Simulation summary

Q: What does r2SCAN give for monoclinic O3 Re1 Sr1 (space group C2/m)?
A: The n-type DOS effective mass is 2.0 m0, the Nc at 300 K is 7e+19 per cm³, the E_CB2 − E_CB1 is 1.03 eV, the mh* is 2.7 m0, the mdh* is 4.2 m0 and the Nv at 300 K is 2.1e+20 per cm³.

Task: estimate the r2SCAN result for monoclinic N5 Y6 (space group C2/m).
Answer: elastic constant C44 97.6 GPa, elastic constant C55 99.9 GPa, elastic constant C66 103 GPa, elastic constant C15 6.2 GPa, elastic constant C25 -2.3 GPa and elastic constant C35 0.8 GPa

Q: What does r2SCAN+U give for tetragonal Cr1 Ge1 Mn1 O6 (space group P4₂nm) (absolute temperature 300 K)?
A: The κL along a in a single 100 nm grain is 14 W/(m K), the lattice thermal conductivity κL of an individual 100 nm crystallite along the b axis is 14 W/(m K) and the lattice thermal conductivity along the c axis within a single 100 nm grain is 16 W/(m K).

Task: estimate the r2SCAN+rVV10 result for rhombohedral Mg1 Mn1 Se6 Ta2 (space group R3).
Answer: calculated direct gap Eg^dir 0.23 eV

Q: What does r2SCAN give for ZrRuIrGa (space group F-43m)?
A: The dν/dP of the highest-wavenumber mode is 1.9 cm-1/GPa, the Grüneisen constant of the highest-frequency vibration is 1.86, the minimum mode Grüneisen parameter γ_min (ω ≥ 50 cm-1) is 1.86 and the bulk modulus (K) is 221 GPa.

Task: estimate the r2SCAN result for rhombohedral AgSnSe₂ (silver tin diselenide) (space group R3̄m).
Answer: resistivity–mean free path product along the worst axis 22.6 ×10⁻¹⁶ Ω m²

Experimentally, SnSe2 (P-3m1) has a volume of 25.64 Å³/atom (diffraction).
Task: estimate the optB86b-vdW result for 4H-tin diselenide.
Answer: atomic volume 26.2 Å3/atom

Q: What does PET-OMAD-S (machine-learned potential) give for tetragonal Al2 N4 Sn1 Zn1 (space group I4̄)?
A: The C44 is 121.5 GPa, the Hill-averaged Poisson ratio is 0.285, the isotropic aggregate VP is 7.381 km/s, the transverse elastic wave velocity in the polycrystal is 4.046 km/s and the Debye temperature from elastic wave velocities is 589.2 K.

Q: What does r2SCAN give for B2 cobalt aluminide?
A: The Drude plasma energy ħΩ_p is 4.28 eV, the √⟨v_F²⟩ is 6.75 ×10⁵ m/s and the resistivity–mean free path product (ρλ) is 19.5 ×10⁻¹⁶ Ω m².

Task: estimate the r2SCAN result for Ba2MgTe3O12 (space group R-3m) (remark: has imaginary modes).
Answer: electronic part of the relative permittivity (εel) 3.52, index of refraction (n) 1.88, birefringence Δn 0.007, normal-incidence reflectivity from ε∞ 0.093, electronic polarizability αe 28.6 Å³ per formula unit and highest infrared-active longitudinal optical mode frequency 835 cm-1

Q: What does r2SCAN give for rhombohedral B4 N1 Ti3 (space group R3̄m)?
A: The calculated density is 4.75 g/cm^3, the formation energy with respect to competing phases is 54 meV/atom, the cohesive energy Ec is 6.72 eV atom⁻¹ and the electronic DOS g(EF) is 0.34 per eV per atom.

Task: estimate the r2SCAN with HSE06 band edges result for Cr(Ga) in orthorhombic Ga₂S₃ (gallium(III) sulfide) (space group Imm2).
Answer: zero-phonon line energy E_ZPL for capture of a hole by the defect with charge -1 1.36 eV, reorganisation energy λ for hole capture by a centre of charge -1 0.36 eV, average phonon energy ⟨ħω⟩ for hole trapping at a defect of charge -1 34 meV, lower bound to the Huang-Rhys S factor for hole capture at a centre in charge state -1 10.6, classical barrier for nonradiative hole capture in charge state -1 0.68 eV and vertical emission energy for radiative hole capture by the -1 state 1.00 eV

Task: estimate the r2SCAN result for orthorhombic Ca₃(BH₄)₃(BO₃) (calcium borohydride borate) (space group Cmc2₁).
Answer: first-neighbor distance r(H–B) 1.21 Å, first-neighbor distance r(B–O) 1.37 Å and first-neighbor distance r(Ca–O) 2.30 Å

Task: estimate the r2SCAN+rVV10 result for C6H6NO5P (space group Fdd2).
Answer: electron effective mass along [001] 2.5 m0 and effective electron mass in the a direction 22 m0

Task: estimate the r2SCAN result for tetragonal Au1 Fe2 La5 (space group I4/mcm).
Answer: closest Fe–Fe contact distance 2.30 Å, first-neighbor distance r(La–Fe) 3.07 Å and first-neighbor distance r(La–Au) 3.26 Å

Task: estimate the Meep, on r2SCAN+rVV10 result for monoclinic Se8 Ta5 (space group C2/m) (gap: HSE06).
Answer: mask-induced best-focus difference between two pitches 5.5 nm and photomask dense-line image contrast 96.4 %

Task: estimate the HSE06 result for rhombohedral I6 Li2 Te1 (space group R3̄).
Answer: calculated Eg 2.57 eV

When ZnAs (Pbca) is measured, the volume is 19.46 Å³/atom (100 K, diffraction).
Q: What does RPBE give for orthorhombic ZnAs (zinc monoarsenide) (space group Pbca)?
A: The atomic volume is 20.8 Å3/atom.

Measurements on PtCu3 (Pm-3m) find a formation enthalpy of -43.2 kJ/mol.
Task: estimate the revPBE result for PtCu3 (space group Pm-3m).
Answer: ΔHf -0.14 eV atom⁻¹

Task: estimate the r2SCAN+U result for tetragonal SrCo₂V₂O₈ (strontium cobalt vanadate) (space group I4₁cd) (absolute temperature 600 K).
Answer: third-order anharmonic force in classically sampled thermal configurations as a percent of the harmonic force 21, four-phonon percentage of the total scattering rate of heat-carrying phonons 18 and off-diagonal contribution to lattice thermal conductivity in percent 64

Task: estimate the r2SCAN result for Rh(Mn)⁰ in tetragonal Mg1 Mn2 Rh3 (space group P4/mmm) (24-site supercell).
Answer: electronic density of states near the Fermi level (within about 0.4 eV) 0.844 states/eV per atom, spin polarization P close to the Fermi level 43.14 % and maximum spin magnetic moment on a single atom 3.860 μB

Q: What does r2SCAN+U give for monoclinic Bi1 Ca2 Mn1 O6 (space group P2₁/m)?
A: The calculated Eg is 0.54 eV.

Task: estimate the r2SCAN result for cubic Fe7 Ru1 (space group Fm3̄m).
Answer: atomic volume 12.6 Å3/atom

Task: estimate the r2SCAN result for the (111) surface of ZnAl2S4 (space group Fd-3m) (ending in half a plane of Al over S, from the bulk band edges).
Answer: conduction band minimum below the vacuum level 4.60 eV